FeSi-type cobalt monosilicide by r2SCAN → formation energy -0.48 eV/atom [observed: formation enthalpy -24 kcal/mol (FeSi type)]
Sb2O3 [Fd-3m] by r2SCAN0 → theoretical E_g (direct) 5.49 eV [observed: Sb2O3 (Pccn): optical gap 3.32 eV (taking the transition as direct, at an unstated temperature, by diffuse reflectance, on a powder)]
Sc6CSb2 [Fm-3m] by r2SCAN → 3d orbital population per Sc atom (occupied states) 1.9, scandium 3d band centre (filled states only, Fermi level at zero) -1.95 eV, 2p orbital population per C atom (occupied states) 3.5, carbon 2p band centre (filled states only, Fermi level at zero) -3.17 eV, 5s orbital population per Sb atom (occupied states) 1.6, antimony 5s band centre (filled states only, Fermi level at zero) -10.45 eV
Co2GeP [P21/c] by r2SCAN → magnetic moment per atom 0.00 μ_B/atom
Tl3VO4 (thallium(I) orthovanadate) [Imm2], [100] axis strained uniaxially by +0.75% by r2SCAN → ΔE vs. the undeformed cell 0.174 meV atom⁻¹, uniaxial stress (tension positive) 0.382 GPa
ZnBeSe2 [Pmc2_1], (100) facet, top layer BeSe, then ZnSe, from the bulk band edges by HSE06 → conduction band minimum below the vacuum level 2.85 eV
Li2CuCdCl6 [C2/c] by r2SCAN+U → magnitude of C_Q(Cu) 99.9 MHz, highest Cu NQR frequency 51.9 MHz, Cd-site V_zz -3.98 ×10²¹ V/m², asymmetry parameter of the electric field gradient at Cd 0.52
Ta2Te3S [P-6m2] by r2SCAN+rVV10 → magnetic moment per atom 0.23 μ_B/atom
TaMoGaC [P-3m1] by r2SCAN → Ta 5d PDOS at E_F (states/eV/Ta atom) 0.62, Mo 4d PDOS at E_F (states/eV/Mo atom) 0.72, Ga 4s PDOS at E_F (states/eV/Ga atom) 0.072, Ga 4p PDOS at E_F (states/eV/Ga atom) 0.15, C 2p PDOS at E_F (states/eV/C atom) 0.11
Li2CuCo2O6 [C2/m] by r2SCAN+U → energy separation to the next valence band of the same spin 0.07 eV
TiCo2ZnGe2 [P-3m1], on the lattice of ScCo2ZnGe2 by r2SCAN → ρ(300 K) 43.7 μΩ·cm
YF3, neutral F vacancy (on the site with bonds of Y 2.29, Y 2.30, Y 2.30 Å), orthorhombic, charge 0, unpaired electrons: 1 by RPA+ on r2SCAN's orbitals (remark: not checked against measurements) → formation energy with respect to 1/2 F2 in the gas phase 6.94 eV